| Element | Electron affinity (eV) |
|---|---|
| rubidium | 0.49 |
| strontium | 0.052 |
| yttrium | 0.31 |
| zirconium | 0.43 |
| niobium | 0.92 |
| molybdenum | 0.75 |
| ruthenium | 1.05 |
| rhodium | 1.14 |
| palladium | 0.56 |
| silver | 1.30 |